Computed values

tetragonal CaSe2 (space group I4/mcm)
functional: DFT-r2SCAN
energy above hull: 59 meV/atom
cohesive energy: 3.87 eV/atom
density: 4.46 g/cm³

monoclinic Zn2SrCs2Se4 (space group C2/m)
functional: r2SCAN+rVV10
energy above hull: 15 meV/atom
cohesive energy: 3.38 eV/atom
density: 4.83 g/cm³

orthorhombic GeI3Cl (space group Pmn21)
functional: r2SCAN+rVV10
energy above hull: 30 meV/atom
cohesive energy: 2.43 eV/atom
density: 3.84 g/cm³
formation energy with spin-orbit coupling: -0.478 eV/atom

monoclinic WCaO4 (space group P21/c)
functional: DFT-r2SCAN
energy above hull: 141 meV/atom
cohesive energy: 6.30 eV/atom
density: 6.19 g/cm³
formation energy with spin-orbit coupling: -2.725 eV/atom
experiment: WCaO4 (I41/a): formation enthalpy = -1645 kJ/mol (298 K, Barin's thermochemical tables); WCaO4 (scheelite, I41/a): density = 6.12 g/cm³ (X-ray density)

tetragonal ZnCu2F8 (space group P4/mcc)
functional: DFT-r2SCAN
energy above hull: 125 meV/atom
cohesive energy: 3.27 eV/atom
density: 4.42 g/cm³

tetragonal VZrBa2O6 (space group I4/mmm)
functional: r2SCAN+U
energy above hull: 38 meV/atom
density: 6.29 g/cm³

CrSn2F6 (space group P-1)
functional: r2SCAN+U+rVV10
energy above hull: 110 meV/atom
density: 4.84 g/cm³
formation energy with spin-orbit coupling: -2.449 eV/atom

monoclinic ordered BI2Br (space group Pm)
functional: r2SCAN+rVV10
energy above hull: 8 meV/atom
cohesive energy: 2.90 eV/atom
density: 3.97 g/cm³
formation energy with spin-orbit coupling: -0.212 eV/atom